Task: estimate the r²SCAN result for MgAg3Zn4 in Immm.
Answer: E_above_hull 35 meV/atom, cohesive energy per atom 2.09 eV atom⁻¹, DOS at EF 0.25 per eV per atom, bare electronic specific heat coefficient γ 4.80 mJ/(mol K²) and volumetric mass density 8.03 g cm⁻³

Q: What does r2SCAN+rVV10 give for K2Pd3Se4 in Fddd?
A: The Cv (T = 50 K) is 91.8 J/(mol K), the Cv (T = 100 K) is 162.9 J/(mol K), the Cv (T = 200 K) is 205.2 J/(mol K), the Cv (T = 298 K) is 215.1 J/(mol K), the Cv (T = 600 K) is 222.3 J/(mol K) and the Cv (T = 1000 K) is 223.2 J/(mol K).

Task: estimate the PBEsol+DMFT result for IrPtNiAl3 in P4mm.
Answer: Sommerfeld coefficient γ 4.296 mJ/(mol K²)

Q: What does PBEsol+DMFT at 600 K with a fixed double counting give for MgTi2Te4 in Fd-3m (double counting: fixed, bands: pbesol, kelvin: 600)?
A: The magnetic-ion PDOS normalized to the total DOS at the poorer DMFT gap edge (0 when the gap is absent or determined by a wide band) is 0.00 % and the electronic heat capacity coefficient by DMFT is 87.5 mJ/(mol K²).

Task: estimate the r²SCAN result for Cr2Pd6Au in Fmmm.
Answer: E_above_hull 19 meV/atom, cohesive energy per atom 4.03 eV atom⁻¹, DOS at EF 0.92 per eV per atom, bare electronic specific heat coefficient γ 19.53 mJ/(mol K²), volumetric mass density 11.54 g cm⁻³ and formation energy E_f calculated with spin–orbit coupling (SOC) -0.145 eV atom⁻¹

Task: estimate the r²SCAN result for La2SF4 in R-3m.
Answer: Cv (T = 50 K) 35.7 J/(mol K), Cv (T = 100 K) 87.5 J/(mol K), Cv (T = 200 K) 139.3 J/(mol K), Cv (T = 298 K) 156.8 J/(mol K), Cv (T = 600 K) 170.1 J/(mol K) and Cv (T = 1000 K) 172.9 J/(mol K)

Q: What does r²SCAN give for ScNiSi2 in Immm?
A: The E_above_hull is 24 meV/atom, the cohesive energy per atom is 5.25 eV atom⁻¹, the DOS at EF is 0.36 per eV per atom, the bare electronic specific heat coefficient γ is 3.36 mJ/(mol K²) and the volumetric mass density is 4.51 g cm⁻³.

Q: What does r²SCAN give for Sr3RuC4 in C2/m?
A: The E_above_hull is 47 meV/atom, the cohesive energy per atom is 5.36 eV atom⁻¹, the DOS at EF is 0.12 per eV per atom, the bare electronic specific heat coefficient γ is 2.32 mJ/(mol K²) and the volumetric mass density is 4.59 g cm⁻³.

Q: What does r²SCAN give for GdYBiO2 in I4mm?
A: The E_above_hull is 0.0 meV/atom, the cohesive energy per atom is 6.12 eV atom⁻¹, the DOS at EF is 0.12 per eV per atom, the bare electronic specific heat coefficient γ is 1.45 mJ/(mol K²), the volumetric mass density is 7.89 g cm⁻³ and the formation energy E_f calculated with spin–orbit coupling (SOC) is -2.903 eV atom⁻¹.

Task: estimate the r²SCAN result for Pd8In2Se in P4/mmm.
Answer: E_above_hull 0.0 meV/atom, cohesive energy per atom 4.10 eV atom⁻¹, DOS at EF 0.29 per eV per atom, bare electronic specific heat coefficient γ 7.6 mJ/(mol K²) and volumetric mass density 10.75 g cm⁻³

Experimentally, NbAs (I41md) has a Sommerfeld coefficient of 0.09 mJ/(mol K²) (below 7 K, by thermal relaxation calorimetry, on three single crystals together). Experimentally, NbAs (tetragonal, I41md) has a density of 7.93 g/cm³.
Task: estimate the r²SCAN result for NbAs in Pnma.
Answer: E_above_hull 69 meV/atom, cohesive energy per atom 5.37 eV atom⁻¹, DOS at EF 0.36 per eV per atom, bare electronic specific heat coefficient γ 1.70 mJ/(mol K²) and volumetric mass density 7.71 g cm⁻³

Task: estimate the r2SCAN+rVV10 result for amorphous silicon lanthanum aluminum oxynitride (La/(Si+La+Al) = 0.21, Al/(Si+La+Al) = 0.1, N/(N+O) = 0.5) (remark: a learned potential made the glass).
Answer: vibrational entropy at 300 K 1.76 k_B per atom and vibrational zero-point energy 95.9 meV/atom

Q: What does r²SCAN give for Mg3Ir2Si3 in Pnma?
A: The E_above_hull is 67 meV/atom, the cohesive energy per atom is 4.71 eV atom⁻¹, the DOS at EF is 0.26 per eV per atom, the bare electronic specific heat coefficient γ is 4.88 mJ/(mol K²), the volumetric mass density is 6.61 g cm⁻³ and the formation energy E_f calculated with spin–orbit coupling (SOC) is -0.532 eV atom⁻¹.

Q: What does PBEsol+DMFT give for Mo2Ru in I4/mmm?
A: The Sommerfeld coefficient γ is 10.596 mJ/(mol K²).

In the lab, TiAl (L1_0, P4/mmm) shows a linear thermal expansion coefficient of 11 10⁻⁶/K. In the lab, TiAl (P4/mmm) shows a linear thermal expansion coefficient of 10.8 10⁻⁶/K (298 K) and a heat capacity of 48.6 J/(mol K). In the lab, TiAl (γ, P4/mmm) shows a linear thermal expansion coefficient of 11 10⁻⁶/K (polycrystal, 300 K).
Task: estimate the PBEsol result for TiAl in P63/mmc.
Answer: softest optical mode frequency at q = 0 (negative if unstable) 132.4 cm^-1, direction-averaged CLTE at 300 K 9.871 10⁻⁶/K, α⊥c(300 K) 13.11 10⁻⁶/K, c-axis coefficient of thermal expansion (CTE) at 300 K 3.395 10⁻⁶/K, Grüneisen γ(300 K) 1.363 and heat capacity Cp at 300 K 47.50 J/(mol K)

Task: estimate the r²SCAN result for LaNiZn2 in R3m.
Answer: E_above_hull 72 meV/atom, cohesive energy per atom 3.22 eV atom⁻¹, DOS at EF 0.73 per eV per atom, bare electronic specific heat coefficient γ 6.88 mJ/(mol K²) and volumetric mass density 6.96 g cm⁻³

Task: estimate the r²SCAN result for NbPd2Pt2 in C2/m.
Answer: E_above_hull 65 meV/atom, cohesive energy per atom 5.69 eV atom⁻¹, DOS at EF 0.71 per eV per atom, bare electronic specific heat coefficient γ 8.35 mJ/(mol K²), volumetric mass density 14.99 g cm⁻³ and formation energy E_f calculated with spin–orbit coupling (SOC) -0.487 eV atom⁻¹

Q: What does r²SCAN give for L12 Fe3Ni?
A: The E_above_hull is 85 meV/atom, the cohesive energy per atom is 4.64 eV atom⁻¹, the DOS at EF is 0.97 per eV per atom, the bare electronic specific heat coefficient γ is 9.16 mJ/(mol K²) and the volumetric mass density is 8.06 g cm⁻³.

Q: What does PBEsol+DMFT give for MnVB6 in Cm?
A: The Sommerfeld coefficient γ is 15.312 mJ/(mol K²).

Task: estimate the r²SCAN result for PuHSe in P-6m2.
Answer: E_above_hull 0.0 meV/atom, cohesive energy per atom 4.15 eV atom⁻¹, DOS at EF 0.13 per eV per atom, bare electronic specific heat coefficient γ 0.90 mJ/(mol K²), volumetric mass density 10.08 g cm⁻³ and formation energy E_f calculated with spin–orbit coupling (SOC) -1.435 eV atom⁻¹

Task: estimate the r²SCAN result for Tb11In6Ge4 in I4/mmm.
Answer: E_above_hull 0.0 meV/atom, DOS at EF 0.40 per eV per atom, bare electronic specific heat coefficient γ 19.9 mJ/(mol K²) and volumetric mass density 8.36 g cm⁻³

Task: estimate the r²SCAN result for Ru3PdAl4 in Pmmm.
Answer: E_above_hull 5 meV/atom, cohesive energy per atom 5.50 eV atom⁻¹, DOS at EF 0.44 per eV per atom, bare electronic specific heat coefficient γ 8.32 mJ/(mol K²) and volumetric mass density 8.01 g cm⁻³

Q: What does PBEsol+DMFT give for ZnCrO3 in R-3?
A: The Sommerfeld coefficient γ is 51.10 mJ/(mol K²).

Task: estimate the r²SCAN result for wurtzite-derived Mg2SbN3.
Answer: entropy of lattice vibrations at 50 K 4.2 J/(mol K), entropy of lattice vibrations at 100 K 19.2 J/(mol K), entropy of lattice vibrations at 200 K 58.8 J/(mol K), entropy of lattice vibrations at 298 K 96.6 J/(mol K), entropy of lattice vibrations at 600 K 183.6 J/(mol K) and entropy of lattice vibrations at 1000 K 255.6 J/(mol K)